DFT results

BeSi$_4$O$_9$ [Aem2, #39]; r²SCAN; cell volume per atom: 12 Å³/atom
Ca2AgSbSe4 [P2/m]; r2SCAN+rVV10; cell volume per atom: 25 Å³/atom
cadmium tin phosphide chalcopyrite; r²SCAN; cell volume per atom: 26 Å³/atom
Pd$_3$P$_2$Se$_6$S$_2$ [P-3m1, #164]; r2SCAN+rVV10; cell volume per atom: 25 Å³/atom
Al$_2$Ag$_2$NiRhTi$_2$ [F222, #22]; PET-OMat-S (machine-learned potential); cell volume per atom: 15 Å³/atom
AuLuSrSTe$_2$ [Cmcm, #63]; GGA-PBEsol; cell volume per atom: 26 Å³/atom
Lu$_{16}$O$_{16}$TeSe$_7$ [C2/m, #12]; r2SCANh; cell volume per atom: 16 Å³/atom
Cu2CoGa [F-43m]; r²SCAN; cell volume per atom: 12 Å³/atom
Fe(OH)3·H2O [R3]; r2SCAN+U+rVV10; cell volume per atom: 8 Å³/atom
Ga$_2$Sr$_2$O$_5$ [Pbam, #55]; r2SCAN+rVV10; cell volume per atom: 13 Å³/atom
YAsO$_4$ (yttrium arsenate) [P2$_1$/c, #14]; r²SCAN; cell volume per atom: 11 Å³/atom; vs expt.: YAsO4 (I41/amd): volume = 12.40 Å³/atom (diffraction)
Au$_2$Ba [P6/mmm, #191]; r²SCAN; cell volume per atom: 28 Å³/atom; vs expt.: volume = 27.44 Å³/atom (diffraction)
C15 V$_2$Hf [Fd-3m, #227]; revTPSS; cell volume per atom: 16 Å³/atom; vs expt.: volume = 16.54 Å³/atom (diffraction)
FeGaO$_3$ (gallium ferrite) [Cm, #8]; r2SCAN+U; cell volume per atom: 11 Å³/atom
Au$_8$Ag$_2$Ni [C2/m, #12]; r²SCAN; cell volume per atom: 17 Å³/atom
Ga4AlInN6 [R3], +2% biaxial strain in the (11-20) plane; r²SCAN; cell volume per atom: 12 Å³/atom
Al$_3$InSc$_2$N$_6$ [P-3m1, #164]; GGA-PBEsol; cell volume per atom: 10 Å³/atom
VB$_3$ [C2/m, #12]; r²SCAN; cell volume per atom: 8 Å³/atom
C6H4S4 [P21/c], at 4.5 GPa; HSE06+D3(BJ); cell volume per atom: 11 Å³/atom; vs expt.: C6H4S4 (P21/c) at ambient pressure: volume = 13.96 Å³/atom (150 K, diffraction)
AuNi$_4$Ti [F-43m, #216], at 10 GPa; OFR2; cell volume per atom: 12 Å³/atom
AlAgSr [P-62m, #189]; vdW-DF2; cell volume per atom: 27 Å³/atom
TlMoS2 [P63/mmc]; r2SCAN+rVV10; cell volume per atom: 20 Å³/atom
Ti8Zn16Ga8H [Pm], no spin; r²SCAN; cell volume per atom: 14 Å³/atom
La2PdNiSb2 [P-6m2]; GAM (remark: doubtful: it relaxed to a cell whose proportions differ from the given one's by over 8%); cell volume per atom: 25 Å³/atom